{"formula": "CdBiP", "sg": "C2", "xc": "optB88-vdW", "average DOS within approximately ±0.2 eV of the Fermi level [states/eV per atom]": 0.067}
{"formula": "Ba2FeTaO6", "sg": "P4/mmm", "xc": "DFT (r2SCAN)", "remark": "not the ground state", "average DOS within approximately ±0.2 eV of the Fermi level [states/eV per atom]": 0.154, "spin polarization P close to the Fermi level [%]": -71.11}
{"formula": "MnGeN2", "sg": "P6_3/mmc", "xc": "MS2", "average DOS within approximately ±0.2 eV of the Fermi level [states/eV per atom]": 0.290, "spin polarization P close to the Fermi level [%]": -7.39, "highest spin magnetic moment among all atomic sites [Bohr magnetons]": 2.616, "measured": "MnGeN2 (Pna21): ordered moment 3.5 μB (for Mn, 298 K)"}
{"formula": "Sn2MoS2Se4", "sg": "P3m1", "case": "pressure: 6 GPa", "xc": "DFT-LDA", "average DOS within approximately ±0.2 eV of the Fermi level [states/eV per atom]": 0.190}
{"formula": "Ru2LaSi2N", "sg": "I4/mmm", "xc": "hybrid DFT (HSE06)", "average DOS within approximately ±0.2 eV of the Fermi level [states/eV per atom]": 0.132, "Hill shear modulus [GPa]": 69.16, "Hill Young's modulus E_H [GPa]": 184.9, "elastic stiffness c11 [GPa]": 271.1, "elastic stiffness c12 [GPa]": 128.7, "elastic stiffness c13 [GPa]": 158.0}
{"formula": "rock-salt ScAs", "xc": "SOGGA", "average DOS within approximately ±0.2 eV of the Fermi level [states/eV per atom]": 0.142}
{"formula": "CoTi(010)", "sg": "Pnma", "case": "slab thickness = 10.2 Å", "xc": "hybrid DFT (HSE06)", "average DOS within approximately ±0.2 eV of the Fermi level [states/eV per atom]": 0.428}
{"formula": "D03 Fe3Ga", "sg": "Fm-3m", "case": "at 4 GPa", "xc": "DFT (PBEsol)", "average DOS within approximately ±0.2 eV of the Fermi level [states/eV per atom]": 0.818, "mean Fermi velocity ⟨v_F⟩ [10⁵ m/s]": 2.553, "spin polarization P close to the Fermi level [%]": -35.33, "highest spin magnetic moment among all atomic sites [Bohr magnetons]": 2.362, "measured": "Fe3Ga (Fm-3m) at ambient pressure: ordered moment 2.5 μB (for Fe)"}
{"formula": "CoZrGe", "sg": "P4/nmm", "xc": "DFT (PBEsol)", "average DOS within approximately ±0.2 eV of the Fermi level [states/eV per atom]": 0.876}
{"formula": "TaCo2Al5", "sg": "I4/mmm", "case": "(100) surface, 9.7 Å film", "xc": "r2SCAN+rVV10", "average DOS within approximately ±0.2 eV of the Fermi level [states/eV per atom]": 0.372, "spin polarization P close to the Fermi level [%]": -8.63, "highest spin magnetic moment among all atomic sites [Bohr magnetons]": 1.358}
{"formula": "sudovikovite (PtSe2)", "case": "[1-100]–[11-20] shear strain: +3.6%", "xc": "r2SCAN+rVV10", "average DOS within approximately ±0.2 eV of the Fermi level [states/eV per atom]": 0.138, "strain energy [meV per atom]": 5.229, "shearing stress [GPa]": 2.174}
{"formula": "ZnCuSr2", "sg": "R3m", "case": "with the lattice vectors of Sr2PtZn", "xc": "OFR2", "average DOS within approximately ±0.2 eV of the Fermi level [states/eV per atom]": 0.714, "mean Fermi velocity ⟨v_F⟩ [10⁵ m/s]": 4.863}
{"formula": "AuCdSr2", "sg": "Amm2", "case": "with the lattice vectors of Sr2MgAu", "xc": "hybrid DFT (HSE06)", "average DOS within approximately ±0.2 eV of the Fermi level [states/eV per atom]": 0.612, "mean Fermi velocity ⟨v_F⟩ [10⁵ m/s]": 4.688}
{"formula": "CuAgIr4", "sg": "Amm2", "case": "+2.4% strain along the [010] axis, no transverse cell relaxation", "xc": "DFT-LDA", "average DOS within approximately ±0.2 eV of the Fermi level [states/eV per atom]": 1.296}
{"formula": "Zn2CuGe", "sg": "P6_3/mmc", "case": "with the lattice vectors of IrZn2Ge", "xc": "vdW-DF-C09", "average DOS within approximately ±0.2 eV of the Fermi level [states/eV per atom]": 0.308}
{"formula": "Fe9Ge", "sg": "C2/m", "case": "pressure: 10 GPa", "xc": "DFT-LDA", "average DOS within approximately ±0.2 eV of the Fermi level [states/eV per atom]": 0.923, "spin polarization P close to the Fermi level [%]": -0.39, "highest spin magnetic moment among all atomic sites [Bohr magnetons]": 2.303}
{"formula": "Ga3Nb4Ta(101)", "sg": "I4/mcm", "case": "slab thickness = 9.1 Å", "xc": "hybrid DFT (HSE06)", "remark": "doubtful: the average over energy may be far from the value at the Fermi level itself, and can even change the other way", "average DOS within approximately ±0.2 eV of the Fermi level [states/eV per atom]": 0.622}
{"formula": "AgTa", "sg": "P4/nmm", "case": "with the lattice vectors of TaPd", "xc": "r2SCAN+rVV10", "average DOS within approximately ±0.2 eV of the Fermi level [states/eV per atom]": 0.810, "mean Fermi velocity ⟨v_F⟩ [10⁵ m/s]": 4.165}
{"formula": "Ru3TiSc2Si3", "sg": "Amm2", "xc": "r2SCAN+rVV10", "average DOS within approximately ±0.2 eV of the Fermi level [states/eV per atom]": 0.328}
{"formula": "Cr2Hf3N5", "sg": "I4/mmm", "xc": "r2SCAN+rVV10", "average DOS within approximately ±0.2 eV of the Fermi level [states/eV per atom]": 0.302, "spin polarization P close to the Fermi level [%]": 28.34, "highest spin magnetic moment among all atomic sites [Bohr magnetons]": 2.860}
{"formula": "Sn2Se", "sg": "Cmcm", "case": "pressure: 2 GPa", "xc": "DFT-LDA", "average DOS within approximately ±0.2 eV of the Fermi level [states/eV per atom]": 0.088}
{"formula": "L12 CrPt3", "sg": "Pm-3m", "case": "+1.5% biaxial strain in the (001) plane, other dimensions held", "xc": "r2SCAN+SOC", "average DOS within approximately ±0.2 eV of the Fermi level [states/eV per atom]": 1.260, "highest spin magnetic moment among all atomic sites [Bohr magnetons]": 3.287, "maximum on-site orbital magnetic moment (absolute value) [Bohr magnetons]": 0.155, "measured": "unstrained CrPt3 (Pm-3m): ordered moment 2.88 μB (for Cr, polarized neutron diffraction)"}
{"formula": "MgZn3Sc4", "sg": "R-3m", "xc": "DFT (r2SCAN)", "average DOS within approximately ±0.2 eV of the Fermi level [states/eV per atom]": 0.785}
{"formula": "Zr4NiN5", "sg": "I4/m", "xc": "MS0", "average DOS within approximately ±0.2 eV of the Fermi level [states/eV per atom]": 0.300, "spin polarization P close to the Fermi level [%]": -25.17, "highest spin magnetic moment among all atomic sites [Bohr magnetons]": 1.452}